* Sc6SiAs2S3 in C2/m: r2SCAN permittivity at 633 nm (ε1) 6.0, permittivity at 633 nm (ε2) 10
* cubic Co2MnSi (111) on cubic carbon (110), lattice match 3: r2SCAN+rVV10 shortest distance across 2.00 Å
* Ba3MgGe2O8 in P-3m1: r2SCAN nearest neighbours (Ge–O) 1.72 Å, nearest neighbours (Mg–O) 2.13 Å, nearest neighbours (Ba–O) 2.48 Å
* orthorhombic MgCdInBi intermetallic in Pmmm, no. 47, -0.8% uniaxial strain along [001]: PBEsol lowest optical phonon at the zone centre (negative if imaginary) 12.16 cm⁻¹
* orthorhombic NiCu intermetallic in Cmmm, no. 65: r2SCAN states at the Fermi level per eV per atom of its element (Ni 3d) 0.93, states at the Fermi level per eV per atom of its element (Cu 3d) 0.11
* hexagonal palladium germanide PdGe in P6_3/mmc, no. 194: r2SCAN volume 16.8 Å³/atom; vs measured: PdGe (Pnma): volume 15.75 Å³/atom (diffraction)
* rhombohedral barium iron oxide Ba3FeO4 in R-3c, no. 167: r2SCAN+U gap slope with pressure 3.1 meV/GPa, theoretical gap slope with log volume -0.23 eV, theoretical least direct gap slope with log volume -0.40 eV, log moment slope with log volume 0.10, hydrostatic bulk modulus 74.7 GPa
* monoclinic La2Ni3Zn2 intermetallic in C2/m, no. 12: r2SCAN width of hyperbolic range 0.00 eV, mean interband ε2 from 800 to 2500 nm 35
* orthorhombic rubidium lutetium fluoride RbLuF4 in Pnma, no. 62: HSE06 theoretical band gap 8.75 eV
* monoclinic sodium mercury indium bromide Na2HgIn2Br6 in C2/m, no. 12: r2SCAN+rVV10 theoretical least direct gap with spin-orbit coupling 2.27 eV
* thorite (ThSiO4), temperature: 300, mass of: Si, mass: 72.6: Boltzmann equation in r2SCAN, with Si's mass set to 72.6 mean lattice thermal conductivity at 300 K by the Boltzmann equation in r2SCAN, with one element's mass changed 14.56 W/(m K), lattice thermal conductivity in its best direction at 300 K by the Boltzmann equation in r2SCAN, with one element's mass changed 17.04 W/(m K), lattice thermal conductivity in its worst direction at 300 K by the Boltzmann equation in r2SCAN, with one element's mass changed 13.32 W/(m K), ratio of the best direction's lattice thermal conductivity to the worst's at 300 K by the Boltzmann equation in r2SCAN, with one element's mass changed 1.28, mean lattice thermal conductivity with one isotope of each element at 300 K by the Boltzmann equation in r2SCAN, with one element's mass changed 14.59 W/(m K), mean width of the phonons, as a share of their frequency, at 300 K by the Boltzmann equation in r2SCAN, with one element's mass changed 1.00 %
* Sr4Se3S in P4/mmm: r2SCAN+rVV10 electron density of states mass 0.91 m_e, effective density of conduction states at 300 K 2.2e+19 per cm³, distance to the next conduction band 0.00 eV, hole mass 0.83 m_e, hole density of states mass 1.5 m_e, effective density of valence states at 300 K 4.7e+19 per cm³
* triclinic GdBi30CrSe40S8 in P1, no. 1: r2SCAN+rVV10 shear modulus 17 GPa, Young's modulus 43 GPa
* GeSiO4 in Fdd2, -1.5% uniaxial strain along [001]: GLLB-SC mean electron effective mass 0.56 m_e
* rhombohedral strontium nickel bromide SrNiBr6 in R-3m, no. 166: HSE06 (remark: doubtful: it relaxed to a cell whose proportions differ from the given one's by over 8%) bulk modulus 5 GPa
* tetragonal ordered Mg0.5Zn0.5Se in I-42d, no. 122, magnesium-on-zinc antisite defect (MgZn), in the growth that favours it most: r2SCAN+rVV10 with HSE06 band edges formation energy with Fermi level in mid gap 0.02 eV
* monoclinic C16H6Cl2N4 in P2_1/c, no. 14: r2SCAN+rVV10 nearest neighbours (C–H) 1.08 Å, nearest neighbours (C–N) 1.29 Å, nearest neighbours (C–C) 1.38 Å, nearest neighbours (C–Cl) 1.73 Å
* amorphous 59HfO2–35ZrO2–6BaO (mol%): r2SCAN (remark: a learned potential made the glass) static dielectric constant 20.371
* tetragonal ScV2Ga4 intermetallic in I4/mmm, no. 139: r2SCAN+D3(BJ)-ATM density of states within about 0.2 eV of the Fermi level 0.458 states/eV per atom
* tetragonal HfSiSe in P4/nmm, no. 129: r2SCAN plasma energy (a) 4.2 eV, plasma energy (c) 1.3 eV
* cubic MnCu2Ga intermetallic in Fm-3m, no. 225, started as I4/mmm: rSCAN density of states within about 0.2 eV of the Fermi level 0.309 states/eV per atom, mean Fermi velocity 8.280 10⁵ m/s, spin polarisation near the Fermi level -10.40 %, largest spin moment on one atom 3.866 μB
* chalcopyrite CuGaTe2: HSEsol bulk modulus 58 GPa; vs measured: bulk modulus 44 GPa (chalcopyrite)
* monoclinic LaBrCl2 in P2_1/m, no. 11: r2SCAN+rVV10 shifted to the HSE06 gap refractive index at long wavelengths 1.93, electronic permittivity 3.74, refractive index at 589 nm 1.97, birefringence at long wavelengths 0.052, birefringence at 589 nm 0.057, Abbe number 33
* monoclinic CsGeSbTe3 in P2_1/m, no. 11: r2SCAN+rVV10 volume 37.9 Å³/atom
* CrVO5 in Pnma: r2SCAN+U rms displacement at 298 K (O, a) 0.112 Å, rms displacement at 298 K (O, b) 0.118 Å, rms displacement at 298 K (O, c) 0.110 Å
* monoclinic MnSbSe4 in P2/m, no. 10: r2SCAN+rVV10 mean on site force constant (Mn) 148 N/m, mean on site force constant (Sb) 141 N/m, mean on site force constant (Se) 91 N/m
* rhombohedral Cu6Sn intermetallic in R-3m, no. 166, +2.25% biaxial strain in the (10-10) plane, other dimensions held: r2SCAN density of states within about 0.2 eV of the Fermi level 0.293 states/eV per atom, mean in-plane stress, positive in tension 5.882 GPa
* trigonal thallium cadmium nickel fluoride Tl3CdNi2F9 in P-3m1, no. 164: r2SCAN+U energy above hull 0.0 meV/atom, density 7.65 g/cm³, formation energy with spin-orbit coupling -2.173 eV/atom
* diamond-cubic Si, silver hopping between interstitial positions, q=+1: HSE06 migration barrier (in all three dimensions) 0.41 eV
* orthorhombic LiSrTa2O6(OH) in Ama2, no. 40, electrons as charge carriers: HSE06+SOC Seebeck coefficient at 300 K (doping 1e+18 per cm³) -476 μV/K, Seebeck coefficient at 300 K (doping 1e+19 per cm³) -278 μV/K, Seebeck coefficient at 300 K (doping 1e+20 per cm³) -89 μV/K
* hexagonal SrMg3Rh2 intermetallic in P6/mmm, no. 191: r2SCAN states at the Fermi level per eV per atom of its element (Sr 4d) 0.34, states at the Fermi level per eV per atom of its element (Rh 4d) 0.40
* La4P2Te in R-3m: r2SCAN+rVV10 wavelength (dip in reflectance) 600 nm, reflectance (dip in reflectance) 22 %